According to MACE-MPA-0 (machine-learned potential), Nb3VCN2 (space group Immm) has a volume per atom of 11.7 Å^3/atom. At the r2SCAN+rVV10 level, Rb2HoTmSe4 (space group P2/m, No. 10) shows a volume per atom of 29.4 Å^3/atom. According to r2SCAN+rVV10, SnPtGe (space group F-43m) has a volume per atom of 20.3 Å^3/atom. At the PET-MAD-S 1.6 (machine-learned potential) level, AuGaS2 (space group I-42d, No. 122) shows a volume per atom of 21.1 Å^3/atom. In the lab, unstrained C6H6 (Pbca) shows a volume of 10.30 Å³/atom (150 K, diffraction). According to r2SCAN+D3(BJ), C6H6 (space group Pbca) (+2.25% biaxial strain in the (010) plane) has a volume per atom of 9.5 Å^3/atom. At the r²SCAN level, CaPt3P2F2 (space group P63/mmc, No. 194) shows a volume per atom of 19.3 Å^3/atom. At the r²SCAN level, Sr2Pt4Al3Sn (space group P-4m2, No. 115) shows a volume per atom of 20.5 Å^3/atom. At the HSE level, LaPbSOCl (space group Pm, No. 6) shows a volume per atom of 26.4 Å^3/atom. At the optB88-vdW level, L21 Ru2VSi shows a volume per atom of 13.1 Å^3/atom. At the HSE level, CrGeSbO6 (space group P42nm) shows a volume per atom of 10.2 Å^3/atom. According to PET-OMat-S (machine-learned potential), Fe4ZnGa3 (space group R-3m, No. 166) has a volume per atom of 12.0 Å^3/atom. At the r²SCAN level, Ga5NPAs3 (space group P1) (P1 order with 40% unlike pairs) shows a volume per atom of 19.6 Å^3/atom. At the r2SCAN+rVV10 level, HfTaSeTe3 (space group Pm, No. 6) shows a volume per atom of 27.5 Å^3/atom. At the r²SCAN level, Ba3Cu2O5 (space group Immm) shows a volume per atom of 16.2 Å^3/atom. In the lab, Fe2NiGa (Fm-3m) shows a volume of 12.07 Å³/atom (diffraction). According to r²SCAN, Fe2NiGa (space group F-43m, No. 216) has a volume per atom of 11.7 Å^3/atom. According to r²SCAN, YAu4Zn6 (space group P-6m2, No. 187) has a volume per atom of 17.5 Å^3/atom. According to GGA-PBEsol, Au2AgIn (space group I-4m2, No. 119) has a volume per atom of 17.8 Å^3/atom. According to PET-MAD-S 1.6 (machine-learned potential), PdAuCuIn (space group F222, No. 22) has a volume per atom of 16.0 Å^3/atom. Measurements on unstrained GeF4 (I-43m) find a volume of 16.50 Å³/atom (diffraction). At the rVV10 level, GeF4 (space group C2/c) (+2% biaxial strain in the (010) plane) shows a volume per atom of 14.6 Å^3/atom. According to rev-vdW-DF2, Sn2BiNbO6 (space group R3) has a volume per atom of 17.8 Å^3/atom. At the r²SCAN level, VFe2Ru (space group F-43m) shows a volume per atom of 12.7 Å^3/atom. Measurements on Sr5V3O12Cl (P63/m) find a volume of 15.70 Å³/atom (diffraction). According to r²SCAN, Sr5V3O12Cl (space group P63/m, No. 176) has a volume per atom of 15.7 Å^3/atom. According to r²SCAN, Hf2GeSb3 (space group P-4m2, No. 115) has a volume per atom of 22.3 Å^3/atom. According to r²SCAN, Ti2CoN (space group Cmcm, No. 63) has a volume per atom of 11.4 Å^3/atom. At the GGA-PBEsol level, ZnAl2SnN4 (space group Pm, No. 6) (ε_biax = +2% in the (001) plane) shows a volume per atom of 12.2 Å^3/atom. At the LDA level, WVSi2 (space group P-6m2) shows a volume per atom of 13.5 Å^3/atom. At the r²SCAN level, Ti2Rh3In2 (space group R-3m, No. 166) shows a volume per atom of 17.1 Å^3/atom. At the r²SCAN level, Mo2Cr3B4 (space group P21/c, No. 14) shows a volume per atom of 9.5 Å^3/atom. At the r²SCAN level, Cu2ZnIrO6 (space group R3, No. 146) shows a volume per atom of 10.1 Å^3/atom. According to r2SCAN+rVV10, Tl6Te3S (space group C2/m) has a volume per atom of 32.3 Å^3/atom. At the r2SCAN+rVV10 level, KNa2NpI6 (space group R3, No. 146) shows a volume per atom of 41.4 Å^3/atom. According to r²SCAN, ScZrFe2 (space group Fm-3m, No. 225) has a volume per atom of 16.4 Å^3/atom.